Simulation summary

## CdI2-type SnSe₂
rev-vdW-DF2 results
volume: 26 Å3/atom
measured: volume = 25.73 Å³/atom (diffraction)

## SrGeO₂S (Cmcm, orthorhombic)
r2SCAN results
mh* (∥ a): 1.4 m0
mh* (∥ c): 1.6 m0
hole eff. mass (b direction): 3.8 m0

## half-Heusler RhScTe
r2SCAN results
remark: without LO-TO splitting
maximum zone-center phonon frequency (no LO-TO splitting): 224 cm⁻¹

## Fe₂LuBC (Cmcm, orthorhombic), (112) facet
r2SCAN results
vacuum work function: 3.9 eV

## InAsS₃ (Pnma, orthorhombic), Asᵢ center
r2SCAN+rVV10 with HSE06 band edges results
PL FWHM (300 K, hole capture, initial charge +1): 0.34 eV

## lanthanum nickel silicide La₂NiSi (R3m, rhombohedral)
PBEsol results
incompressibility: 55 GPa

## cesium lithium silver chloride CsLiAg₂Cl₄ (I4̄2m, tetragonal)
r2SCAN+rVV10 results
volume: 26 Å3/atom

## HgZn3STe3 (R3m), +0.75% biaxial strain in the (0001) plane
r2SCAN results
cell length a: 4.309 Å
c-axis length: 42.00 Å
density: 5.987 g/cm3
mean nearest-neighbour distance: 2.565 Å
shortest bond length from Zn to its first coordination sphere: 2.326 Å
maximum distance from Zn to its first-shell neighbors: 2.643 Å

## amorphous 66.7Ta₂O₅-33.3GeO₂ (mol%)
r2SCAN+rVV10 results
remark: a learned potential made the glass; this method failed its lab check; its conductivities tend to be low
κAF at 600 K: 0.774 W/m·K

## TiAl(101)/LaAlO₃(101̄4)
r2SCAN+rVV10 with HSE06 band edges results
Schottky barrier Φn: 0.98 eV

## monoclinic ZrO₂, (Sr_Zr + Y_Zr) complex
HSE06 results
metastable (2−/3−) defect level above the top of the valence band: 1.11 eV
metastable (2−/3−) defect level below the bottom of the conduction band: 4.10 eV

## intermetallic Hf₃Zr₃FeBi₂ (P6̄2m, hexagonal)
HSE06 results
remark: doubtful: it includes the strain energy of another functional's geometry
formation energy per atom: -0.2 eV/atom